Computed values

## In2Cu (space group I4/mcm), on the lattice of AgIn2
LDA results
density of states within about 0.2 eV of the Fermi level: 0.392 states/eV per atom

## Bi2ZnSr2 (space group Ibam)
PBE+D3 results
density of states within about 0.2 eV of the Fermi level: 0.100 states/eV per atom

## A15 SnV3 (space group Pm-3n)
GGA-PBE results
density of states within about 0.2 eV of the Fermi level: 1.469 states/eV per atom

## AuLuGe (space group P63mc)
WC results
remark: doubtful
density of states within about 0.2 eV of the Fermi level: 0.133 states/eV per atom

## Ti3NbN4 (space group P4/mmm)
r2SCAN+D3(BJ)-ATM results
density of states within about 0.2 eV of the Fermi level: 0.406 states/eV per atom

## white tin (tin)
PBE+SOC results
density of states within about 0.2 eV of the Fermi level: 0.434 states/eV per atom
mean Fermi velocity: 13.31 10⁵ m/s

## alpha-zirconium (space group P63/mmc)
optB86b-vdW results
density of states within about 0.2 eV of the Fermi level: 1.022 states/eV per atom
mean Fermi velocity: 3.317 10⁵ m/s

## bcc rhenium
GGA-PBEsol results
density of states within about 0.2 eV of the Fermi level: 0.991 states/eV per atom
mean Fermi velocity: 7.701 10⁵ m/s
Drude plasma energy (mean over directions): 11.05 eV
resistivity times mean free path, ρλ (mean over directions): 3.518 10⁻¹⁶ Ω m²
energy relative to the hcp structure: 324.2 meV/atom

## NbTa2TiC4 (space group I-4m2)
r2SCAN+SOC results
density of states within about 0.2 eV of the Fermi level: 0.306 states/eV per atom

## Al2CuCo (space group Fm-3m)
GGA-PBEsol results
density of states within about 0.2 eV of the Fermi level: 0.514 states/eV per atom
mean Fermi velocity: 5.559 10⁵ m/s
shear modulus (Hill average): 70.18 GPa
Young's modulus (Hill average): 183.9 GPa
elastic constant C11: 202.9 GPa
elastic constant C12: 141.1 GPa

## WC-type molybdenum phosphide, +1.5% uniaxial strain along [1-100]
LDA results
density of states within about 0.2 eV of the Fermi level: 0.400 states/eV per atom
mean Fermi velocity: 6.103 10⁵ m/s
Drude plasma energy (mean over directions): 5.514 eV
resistivity times mean free path, ρλ (mean over directions): 10.91 10⁻¹⁶ Ω m²
energy relative to the unstrained cell: 3.004 meV/atom
uniaxial stress, positive in tension: 4.517 GPa

## AlB2-type HfB2 (space group P6/mmm)
GGA-PBEsol results
density of states within about 0.2 eV of the Fermi level: 0.099 states/eV per atom
Drude plasma energy (mean over directions): 4.732 eV
Drude plasma energy (in the basal plane): 4.813 eV
Drude plasma energy (along c): 4.566 eV
resistivity times mean free path, ρλ (mean over directions): 21.63 10⁻¹⁶ Ω m²
resistivity times mean free path, ρλ (in the basal plane): 20.91 10⁻¹⁶ Ω m²

## antiperovskite InSc3N
LDA results
density of states within about 0.2 eV of the Fermi level: 0.458 states/eV per atom

## ZrNb2C (space group P63/mmc)
LDA results
density of states within about 0.2 eV of the Fermi level: 0.982 states/eV per atom

## IrO2 (space group P42/mnm)
GGA-PBE results
density of states within about 0.2 eV of the Fermi level: 0.479 states/eV per atom

## NaTl-type lithium aluminide, +2% uniaxial strain along [110]
PBE+D3(BJ) results
density of states within about 0.2 eV of the Fermi level: 0.164 states/eV per atom
mean Fermi velocity: 5.678 10⁵ m/s
energy relative to the unstrained cell: 1.414 meV/atom
uniaxial stress, positive in tension: 1.653 GPa

## NiTiGe2(110) surface (space group Pmn21), 9.8 Å film
GGA-PBE results
density of states within about 0.2 eV of the Fermi level: 0.655 states/eV per atom

## Ti (space group Fm-3m)
GGA-PBEsol results
density of states within about 0.2 eV of the Fermi level: 1.635 states/eV per atom
mean Fermi velocity: 3.605 10⁵ m/s
shear modulus (Hill average): 36.89 GPa
Young's modulus (Hill average): 100.0 GPa
elastic constant C11: 138.6 GPa
elastic constant C12: 103.7 GPa
lab value: Ti (P63/mmc): shear modulus 43.4 GPa (single crystal, Hill average of measured single-crystal constants), Young's modulus 105 GPa (293 K)

## Al3Ag (space group I4/mmm)
AM05 results
density of states within about 0.2 eV of the Fermi level: 0.341 states/eV per atom
mean Fermi velocity: 12.71 10⁵ m/s
Drude plasma energy (mean over directions): 10.14 eV
Drude plasma energy (in the basal plane): 10.33 eV
Drude plasma energy (along c): 9.745 eV
resistivity times mean free path, ρλ (mean over directions): 6.714 10⁻¹⁶ Ω m²

## AlPt5P (space group P4/mmm)
LDA results
density of states within about 0.2 eV of the Fermi level: 0.136 states/eV per atom

## dinickel boride (space group I4/mcm)
LDA results
density of states within about 0.2 eV of the Fermi level: 0.579 states/eV per atom

## FeI2, sheet, two layers, parallel, I over Fe
rev-vdW-DF2 results
density of states within about 0.2 eV of the Fermi level: 1.105 states/eV per atom
spin polarisation near the Fermi level: -96.61 %
largest spin moment on one atom: 3.361 μB

## Al3Rh (space group P-6m2)
LDA results
density of states within about 0.2 eV of the Fermi level: 0.457 states/eV per atom
shear modulus (Hill average): 32.05 GPa
Young's modulus (Hill average): 87.89 GPa
elastic constant C11: 172.3 GPa
elastic constant C12: 80.29 GPa
elastic constant C13: 71.14 GPa

## NbC (space group P-6m2)
LDA results
density of states within about 0.2 eV of the Fermi level: 0.794 states/eV per atom
mean Fermi velocity: 3.750 10⁵ m/s
shear modulus (Hill average): 109.3 GPa
Young's modulus (Hill average): 292.4 GPa
elastic constant C11: 496.8 GPa
elastic constant C12: 187.6 GPa
lab value: NbC (B1, Fm-3m): shear modulus 188 GPa (300 K); NbC (Fm-3m): Young's modulus 580 GPa

## GaAlNAs (space group Pmm2), +0.75% biaxial strain in the (001) plane
r2SCAN+rVV10 results
density of states within about 0.2 eV of the Fermi level: 0.119 states/eV per atom

## Mo3Ta (space group Cmmm)
r²SCAN results
density of states within about 0.2 eV of the Fermi level: 0.425 states/eV per atom
mean Fermi velocity: 7.241 10⁵ m/s

## AgRhCu2 (space group P3m1)
GGA-PBE results
density of states within about 0.2 eV of the Fermi level: 0.783 states/eV per atom
mean Fermi velocity: 3.815 10⁵ m/s

## TaTiC2 (space group P4/mmm)
LDA results
density of states within about 0.2 eV of the Fermi level: 0.296 states/eV per atom
mean Fermi velocity: 6.937 10⁵ m/s

## IrNb3 (space group Pm-3n)
r²SCAN results
density of states within about 0.2 eV of the Fermi level: 0.605 states/eV per atom

## Y2C (space group R-3m), +1.5% uniaxial strain along [0001]
LDA results
density of states within about 0.2 eV of the Fermi level: 0.932 states/eV per atom
mean Fermi velocity: 2.378 10⁵ m/s

## VH2 (space group Fm-3m), on the lattice of NbH2
GGA-PBE results
density of states within about 0.2 eV of the Fermi level: 0.661 states/eV per atom
mean Fermi velocity: 2.593 10⁵ m/s
spin polarisation near the Fermi level: 33.91 %
largest spin moment on one atom: 1.405 μB

## rhombohedral molybdenum diboride, +1% biaxial strain in the (0001) plane
GGA-PBE results
density of states within about 0.2 eV of the Fermi level: 0.310 states/eV per atom